DFT results

[PBE0@PBE] cubic cadmium(II) selenide [No. 216], biaxially strained by +2.4% in the (111) plane: calculated bandgap energy = 1.83 eV; vs experiment: unstrained CdSe (sphalerite, F-43m): band gap 1.7 eV (300 K, direct)
[DFT (r2SCAN)] D03 triiron aluminide: net magnetization = 1.86 μB per atom; vs experiment: saturation moment per atom 1.3 μB
[DFT-PBEsol] germanium(II) selenide (GeSe), sheet, biaxially strained in plane by +3%: lowest Γ-point phonon frequency excluding acoustic modes (imaginary reported as negative) = 70.35 1/cm
[PBE+D3] zinc monoselenide (ZnSe), biaxially strained by -0.8% in the (001) plane: average volume per atom = 22.5 A^3/atom; vs experiment: unstrained ZnSe (F-43m): volume 22.55 Å³/atom (diffraction)
[r²SCAN+rVV10] LiCa3Mg [R3m]: average volume per atom = 33.8 A^3/atom
[PET-OMat-S (machine-learned potential)] hcp elemental cadmium [No. 194], uniaxial strain ε = -0.8% along [0001] (remark: doubtful: it relaxed to a cell whose proportions differ from the given one's by over 8%): average volume per atom = 22.6 A^3/atom; vs experiment: unstrained Cd (P63/mmc): volume 21.59 Å³/atom (diffraction)
[DFT (r2SCAN)] ThIr3B2 [No. 191]: net magnetization = 0.03 μB per atom
[DFT (r2SCAN)] Sc6BeZnN2 [No. 225]: ρ = 3.70 g cm⁻³, cohesion energy = 4.89 eV atom⁻¹, density of states at the Fermi energy = 0.28 per eV per atom
[DFT-PBEsol] β-lithium aluminide [No. 227], 20 GPa: average band velocity magnitude at E_F = 5.041 10⁵ m/s, directionally averaged bare plasma frequency = 2.930 eV, directionally averaged resistivity–mean free path product = 30.54 10⁻¹⁶ Ω m²
[r²SCAN, with faces that PET-OMat relaxed and DFT didn't] GdBC [No. 187], face: (0 0 1): formation energy ΔE_f of a 5 nm nanocrystal, based on slabs optimized with a machine-learning force field alone = -0.237 eV atom⁻¹
[r²SCAN+U+rVV10] Zn2FeOCl5 [Pmm2]: ρ = 3.32 g cm⁻³, formation energy with respect to competing phases = 15 meV/atom
[DFT (r2SCAN)] KVMoO6 [Cc]: ρ = 3.52 g cm⁻³, formation energy with respect to competing phases = 20 meV/atom, cohesion energy = 5.46 eV atom⁻¹
[r²SCAN+U] MnAs2O6 [No. 162]: ρ = 5.29 g cm⁻³, formation energy with respect to competing phases = -57 meV/atom
[r²SCAN+rVV10] Zn2SbBF4 [No. 19]: calculated Kane parameter E_p for the transition across the lowest direct bandgap = 0.00 eV
[PET-OMAD-S (machine-learned potential)] ScAg2 [I4/mmm]: average volume per atom = 18.0 A^3/atom
[DFT-PBEsol] caesium iodide (CsI) [No. 225], biaxially strained by +1% in the (111) plane: lowest Γ-point phonon frequency excluding acoustic modes (imaginary reported as negative) = 60.06 1/cm, ε_∞ (isotropic average) = 2.866, zero-frequency electronic refractive index (directional average) = 1.693, Δn (n_e − n_o) = -0.005; vs experiment: unstrained CsI (CsCl structure, Pm-3m): refractive index 1.7876 (at 589 nm, 298 K); unstrained CsI (Pm-3m): electronic permittivity 3 (mid-infrared, as embedding medium)